Calculated properties

Within DFT (r2SCAN), NaPdPS$_4$ [I4/mcm] (T = 300 K) is found to have a lattice thermal conductivity (a) of 0.64 W/(m K), a lattice thermal conductivity (b) of 0.64 W/(m K) and a lattice thermal conductivity (c) of 4.2 W/(m K). TbPO4 [I41/amd] was studied in vdW-DF3-opt2, where its isotropic shear modulus equals 62.3 GPa, its isotropic Young's modulus equals 164 GPa, its isotropic Poisson's ratio equals 0.318, its elastic constant C11 equals 285 GPa, its elastic constant C12 equals 30.7 GPa and its elastic constant C13 equals 98.2 GPa. Within DFT (r2SCAN), Ga$_4$Sb$_3$N [Pm-3m] (remark: doubtful) is found to have a density of states within about 0.2 eV of the Fermi level of 0.515 states/eV per atom. Within r²SCAN+rVV10 with dielectric-dependent hybrid r²SCAN band edges, CdSnP$_2$(100) on top of cubic CdS(100), lattice match 2 (remark: not checked against measurements) is found to have a valence offset (film less substrate) of 1.58 eV and a conduction offset (film less substrate) of 0.26 eV. Within DFT (r2SCAN), BaRh$_2$Sn$_2$ [I4/mmm] is found to have an absorption of a small sphere in water (400 to 700 nm) of 20 μm²/μm³ and an absorption of a small sphere in water (700 to 1350 nm) of 7.2 μm²/μm³. Within hybrid DFT (HSE06), the gadolinium rubidium potassium sulfide Gd3RbK2S6 [C2/m] is found to have a formation energy of -2.04 eV/atom. SrAu$_4$Te [F-43m] was studied in DFT (r2SCAN), where its mean Bader basin volume (Sr) equals 17.4 Å³, its mean Bader basin volume (Au) equals 21.2 Å³ and its mean Bader basin volume (Te) equals 29.4 Å³. ZrNiSi [P2$_1$/m] was studied in DFT (r2SCAN), where its permittivity at 633 nm (ε1) equals 5.5 and its permittivity at 633 nm (ε2) equals 22. SrCuGaF6 [C2] was studied in DFT (r2SCAN), where its volume equals 14.4 Å³/atom. A random alloy of Al$_{0.5}$Rh$_{1.5}$O$_3$ [R-3c] was studied in hybrid DFT (HSE06), where its theoretical band gap with spin-orbit coupling equals 2.89 eV. Experimentally, LiVO3 (C2/c) has a band gap of 3.1 eV (powder, 295 K, diffuse reflectance). monoclinic LiVO$_3$ [C2/c] was studied in GW (G0W0 from r²SCAN), where its theoretical least direct gap equals 5.58 eV, its quasiparticle weight at valence top equals 0.73 and its quasiparticle weight at conduction bottom equals 0.74. Sc$_6$IrCu$_5$ [Cmmm] was studied in DFT (r2SCAN), where its states at the Fermi level per eV per atom of its element (Sc 3d) equals 0.75, its states at the Fermi level per eV per atom of its element (Ir 5d) equals 0.20 and its states at the Fermi level per eV per atom of its element (Cu 3d) equals 0.12. As measured, CoSn (P6/mmm) has a band gap of 0 eV (metallic, no gap). CoSn [R-3m] (double counting: fixed, bands: pbesol, kelvin: 600) was studied in PBEsol+DMFT at 600 K with a fixed double counting, paramagnetic, where its paramagnet's gap by DMFT equals 0.0 eV, its mass enhancement by DMFT equals 1.86, its electronic heat capacity coefficient γ by DMFT, per formula unit equals 12.3 mJ/(mol K²), its paramagnet's largest lasting local moment along one axis by DMFT equals 0.68 μB and its largest instantaneous local moment along one axis by DMFT equals 1.54 μB. Within HSE06 with spin–orbit coupling, Si0.875Sn0.125/Si0.59375Ge0.40625 on Si(001) is found to have an electron barrier from the first layer into the second of 0.171 eV, a hole barrier from the first layer into the second of 0.061 eV, a theoretical first layer's gap of 0.600 eV and a theoretical second layer's gap of 0.831 eV. SrGeO$_2$ [Pmmn] was studied in DFT (PBEsol), where its volume equals 18.9 Å³/atom. Within PET-OMAD-S (machine-learned potential), neutral V$_{Sr}$ (next to 8 Ag and 4 Si) in SrAgSi [I-4m2] (relative to the pure elements, supercell of 30 atoms) is found to have a formation energy of 2.90 eV.